Simulation summary

Calculations on Sc4TeSe2 in Cmcm with r²SCAN (remark: metallic, and in good metals electrons carry most of the heat) yield a bulk over shear modulus of 2.49, a longitudinal sound speed of 4.94 km/s, a transverse sound speed of 2.53 km/s, a mean sound speed of 2.83 km/s, a Debye temperature of 300 K and a minimum lattice thermal conductivity of 0.70 W/(m K). Calculations on Ag12SnTe7 in R-3 with r²SCAN+rVV10 yield a formation energy of -0.02 eV per atom. Calculations on a random alloy of Cu0.25Ag0.75CrSe2 in R3m with r²SCAN yield a mean sizes of spin moments in atomic spheres (Cr) of 2.93 μB and a mean sizes of spin moments in atomic spheres (Se) of 0.09 μB. With r²SCAN, we obtain for Ca3ZrTa3N8 (calcium zirconium tantalum nitride) in R-3m a formation energy of -1.45 eV per atom. With MS0, we obtain for Ca2YAl9 in R-3m (remark: doubtful) a density of states within about 0.4 eV of the Fermi level of 0.366 states/eV per atom. Calculations on ZnCN2 in I-4m2 with HSE06+BSE yield a binding energy of the lowest direct exciton of 0.659 eV, an energy of the lowest bright exciton of 4.322 eV and a refractive index at 589 nm with excitons of 1.961. Calculations on Cs2O2 (cesium oxide) in Immm with r²SCAN+rVV10 yield a volume of 25.4 Å³ per atom. In the lab, it shows a volume of 26.11 Å³/atom (diffraction). Calculations on the Pd_Si defect in Heusler MnFe2Si (1 out of 8) with GGA-PBEsol yield a density of states within about 0.4 eV of the Fermi level of 0.933 states/eV per atom, a spin polarisation near the Fermi level of 67.28 %, a net spin moment of the cell of 20.47 μB and a largest spin moment on one atom of 2.387 μB. Calculations on Ti2PtAuAl2 in P-6m2 with r²SCAN yield an interband ε2 (3 eV) of 10 and an interband ε2 (5 eV) of 11. Calculations on RbPbRhCl6 (rubidium lead rhodium chloride) in P312 with r²SCAN+rVV10 yield an energy above hull of 88 meV/atom, a cohesive energy of 3.31 eV/atom, a density of 3.62 g/cm³ and a formation energy with spin-orbit coupling of -1.323 eV/atom. With r²SCAN, we obtain for SrV2O6 (strontium vanadium oxide) in Pnma a mean longitudinal polar phonon of 61 meV. Calculations on F-43m ZnS(110) on P21 Te2O5(001) with r²SCAN+rVV10 yield a work of separation of 0.819 J/m², a shortest distance across of 1.98 Å and an interface dipole of 0.531 eV.